Simulation summary

## BHSe in C2/m
r²SCAN+rVV10 results
b-axis hole effective mass: 0.30 m_0
valence-band hole effective mass at an angle of 3° to c: 3.5 m_0
m* of holes at 3° from the normal to (100): 3.7 m_0

## GaAlAs2 in #33
r2SCAN results
heat of formation: -0.53 eV/atom

## KNF5 in C2/m
r²SCAN+rVV10 results
density-of-states mass of conduction electrons: 23 m_0
effective DOS N_c (T = 300 K): 2.8e+21 cm^-3
energy difference from the first conduction band to the next with the same spin: 0.17 eV
energy of the opposite-spin conduction band minimum above the CBM: 4.53 eV
effective mass of holes: 19 m_0
hole effective mass parallel to the layers: 14 m_0

## Hf3GeO8 in #121
optB88-vdW results
theoretical band gap E_g: 4.70 eV

## SnF4 in I-43m
rVV10 results
softest optical mode frequency at q = 0 (negative if unstable): -45.55 1/cm

## Mo4Ni2C in #227
r2SCAN results
unscreened plasma energy ħω_pl: 3.7 eV
root mean square electron velocity on the Fermi surface: 0.32 ×10⁶ m/s
D(E_F) including both spins: 0.62 per eV per atom
λ_e-ph: 0.60
transport EPC parameter: 0.62
λ_tr-weighted median phonon energy: 18 meV

## HgZn4Te5 in #44
r2SCAN results
lattice parameter a: 4.383 angstrom
cell length b: 21.94 angstrom
cell parameter along the c axis: 6.202 angstrom
calculated density: 6.127 g cm⁻³
mean nearest-neighbour distance: 2.664 angstrom

## K3AgPu2S6 in #12
r²SCAN+rVV10 results
density-of-states mass of conduction electrons: 9.8 m_0
effective DOS N_c (T = 300 K): 7.7e+20 cm^-3
energy difference from the first conduction band to the next with the same spin: 0.00 eV
energy of the opposite-spin conduction band minimum above the CBM: 1.31 eV
effective mass of holes: 3.0 m_0
DOS effective mass m*_DOS (holes): 5.3 m_0

## Ag3Hf on Al2O3
r2SCAN results
remark: a learned potential made the glass; this method failed a lab check: effective work function on HfO₂
effective work function: 3.93 eV

## Sc8Fe2Pd in #12
r2SCAN results
Sc 3d contribution to N(E_F) in states per eV per Sc atom: 0.64
Fe 3d contribution to N(E_F) in states per eV per Fe atom: 0.40
Pd 4d contribution to N(E_F) in states per eV per Pd atom: 0.072

## bilayer with PtSeTe on top of ZrSSe
r²SCAN+rVV10 with HSE06 band edges results
remark: unreliable, as it has next to no gap; this method failed a lab check: barrier for holes
VBO (ZrSSe − PtSeTe): -1.21 eV

## Tb4PtGa12 in Im-3m
r2SCAN results
B_0: 90 GPa

## Sc4NiRu2Zn in #166
r2SCAN results
bare intraband plasma frequency ħω_p: 4.41 eV
minimum unscreened ħω_p over polarizations: 4.35 eV
lowest volume plasmon energy E_p: 13.56 eV
LSPR quality factor −ε′/ε″ (λ = 633 nm): 0.07
solar energy absorption of an opaque layer: 41 %
visible light transmission (VLT) through a 10 nm film: 36 %

## Ba2WO3F4 in #9, Pm on the Ba site, site 4a at 0 0.12 0
r²SCAN with HSE06 band edges results
remark: further charges may be stable
ZPL (h⁺ capture at q = 0): 4.27 eV
relaxation energy for hole capture in charge state 0: 1.05 eV
avg. phonon energy (h⁺ capture at q = 0): 80 meV
Huang–Rhys factor S (lower bound, hole capture, q = 0): 13.1
classical hole capture barrier (q = 0): 2.45 eV
luminescence peak if a centre of charge 0 captures a hole radiatively: 3.21 eV

## B5C38N5 in Cm
r2SCAN results
calculated density: 2.17 g cm⁻³
formation energy with respect to competing phases: 47 meV atom⁻¹
cohesive energy per atom: 7.41 eV/atom

## Rb2PaF6 in #136
r2SCAN results
average net Bader charge per Rb atom: 0.92 e
average net Bader charge per Pa atom: 2.88 e
average net Bader charge per F atom: -0.79 e

## MgInF5 in #71
HSE06+BSE results
lowest direct exciton binding energy: 2.108 eV
energy of the lowest optically active exciton: 4.552 eV
onset energy of strong light absorption (abs. coeff. 10/μm): 4.458 eV
optical reflectivity at a wavelength of 589 nm: 3.679 %
real refractive index (589 nm): 1.475

## Na2Li2MgZnTe4 in #8, +3.6% uniaxial strain along [010]
BLYP results
electron effective mass m*: 0.17 m_0

## TlAlO2 in #155
r2SCAN results
energy above the convex hull: 0.0 meV atom⁻¹
cohesive energy per atom: 5.17 eV/atom
calculated density: 7.36 g cm⁻³
spin-orbit-corrected formation energy per atom: -2.289 eV/atom

## Mg3Ag3Al2 in #71
r2SCAN results
maximum ρλ over the transport axes: 12.5 ×10⁻¹⁶ Ω m²

## HgP2 in Pna21
r2SCAN results
elastic tensor component C44: 41.6 GPa
elastic tensor component C55: 36.8 GPa
elastic tensor component C66: 37.7 GPa

## BaSc2Ni9 in R-3m
r2SCAN results
B_0: 133 GPa

## LiGaSiO4 in #33, (110) surface, Li termination above O and LiO
r2SCAN results
outward displacement of the outermost Li atoms relative to the slab centre: -0.06 angstrom

## Ba2SrWO6 in R-3, F on O's site
r²SCAN with HSE06 band edges results
remark: further charges may be stable
ZPL (h⁺ capture at q = 0): 3.75 eV
relaxation energy for hole capture in charge state 0: 1.06 eV
avg. phonon energy (h⁺ capture at q = 0): 73 meV
classical hole capture barrier (q = 0): 1.71 eV
luminescence peak if a centre of charge 0 captures a hole radiatively: 2.69 eV
PL FWHM (300 K, hole capture, initial charge 0): 0.69 eV

## Si (110) covered by RhAs
r2SCAN results
interfacial energy γ: 0.08 J/m2

## Nb3RhC in #63
r2SCAN results
maximum ρλ over the transport axes: 14.6 ×10⁻¹⁶ Ω m²

## PtSi (100)/ZnTe (110)
r²SCAN+rVV10 results
remark: this method failed a lab check: work of separation
work of separation per unit area: 1.17 J/m2

## MnSn2Se3 in #62
r2SCAN results
paramagnetic Curie–Weiss temperature: -241 K

## Ni5Al3 in #65
r2SCAN results
superconducting critical temperature T_c at μ* = 0.10: 0.00 K
superconducting critical temperature T_c at μ* = 0.16: 0.00 K

## Gd3Lu13O24 in C2
r2SCAN results
barrier height for polarisation switching, upper bound: 182 meV atom⁻¹
potential-well depth of the polar phase (upper limit): 182 meV atom⁻¹
upper bound on the theoretical polarization switching field: 65.6 MV/cm
energy of the nonpolar reference structure relative to the polar phase: 182 meV atom⁻¹

## InS in #58, -3.6% biaxial strain in the (100) plane
LDA (VWN) results
remark: doubtful: the result may owe much to the strain of another method's geometry
theoretical min. direct gap: 1.791 eV
experiment: unstrained InS (orthorhombic, Pnnm): smallest direct gap = 2.58 eV (single crystal, 10 K, optical absorption)

## RbLiGa2Br8 in R-3
r²SCAN+rVV10 shifted to the HSE06 gap results
n(E ⊥ c) at 589 nm: 1.89
index of refraction for c-polarized light (589 nm): 1.87